SmF3 (space group Pnma) / r²SCAN / 5d-projected electron count per Sm site in the occupied bands 0.9 / occupied Sm 5d band center relative to the valence band maximum -2.22 eV / 2p-projected electron count per F site in the occupied bands 5.6 / occupied F 2p band center relative to the valence band maximum -1.34 eV
TmMoO4F (space group C2/m), V(F) / r²SCAN with HSE06 band edges (remark: further charges may be stable) / 0–0 transition energy for hole capture starting from charge state 0 3.56 eV / lattice relaxation energy for hole capture by the 0 charge state 1.26 eV / average phonon energy ⟨ħω⟩ for hole trapping at a defect of charge 0 74 meV / Huang–Rhys factor (lower bound) for hole capture in the 0 charge state 17.1 / classical nonradiative hole-trapping barrier (defect charge 0 before capture) 1.05 eV / PL band maximum ħω_max for radiative capture of a VBM hole in charge state 0 2.30 eV
BaRhSn intermetallic (space group P4/nmm) / r²SCAN / Fermi-level density of states 0.86 per eV per atom
(ClO2F)(ClO3F) (space group P2_12_12_1) / r²SCAN+rVV10 / cell volume per atom 15 Å³ per atom
Ti5MoAu2 intermetallic (space group P-4m2) / r²SCAN / calculated energy gap 0.0 eV
zinc tin sulfide ZnSnS (space group I4_1md) / r²SCAN+rVV10 / ΔH_f -0.2 eV per atom
Ag3Te2 (space group P2), Au substituting for Ag (10-fold site), 1 in 18 / r²SCAN+rVV10 / mean density of states in a window of roughly ±0.4 eV centred on E_F 0.468 states/eV per atom
Lu2WO6 (001) (P2/c) with a RuAl (110) (Pm-3m) overlayer / r²SCAN+rVV10 (remark: this method failed a lab check: work of separation) / work of separation 2.34 J m⁻²
CaGeBr4 (space group C2/m) / r²SCAN+rVV10 / cell volume per atom 31 Å³ per atom
platinum selenide PtSe4 (space group P2_1/c), electron transport / r²SCAN with spin–orbit coupling (remark: The undoped crystal's own electrons and holes change the coefficient by 10 μV/K or more up to 10²¹ per cm³ at 300 K, up to 10²¹ at 600 K and up to 10²¹ at 900 K, and the second set's often at heavier doping and lower temperature too. Those values hang on the overlap, and on giving electrons and holes the same relaxation time. r2SCAN can close a real gap. HSE06 gives these bands no gap) / Seebeck coefficient α for a doping density of 1e+18/cm³ at 300 K -11 μV/K / Seebeck coefficient α for a doping density of 1e+19/cm³ at 300 K -11 μV/K / Seebeck coefficient α for a doping density of 1e+20/cm³ at 300 K -13 μV/K / Seebeck coefficient α for a doping density of 1e+21/cm³ at 300 K -22 μV/K
4H-PbI2 (space group P6_3mc), 2D form, number of layers: 1 / HSE06@PBE / calculated energy gap 3.2 eV; vs observed: PbI2 (P63mc): optical gap = 2.58 eV (nanostructure, 3 layers, 3 nm, 4 K, exciton photoluminescence peak wavelength)
Y5In3Al intermetallic (space group P6_3/mcm) / r²SCAN / principal EFG component V_zz at the In site -11.4 ×10²¹ V/m² / In quadrupolar asymmetry parameter η_Q 0.19 / absolute value of the nuclear quadrupole coupling constant of indium 212 MHz / highest ν_NQR(In) 35.3 MHz / principal EFG component V_zz at the Al site -0.08 ×10²¹ V/m² / Al quadrupolar asymmetry parameter η_Q 0.00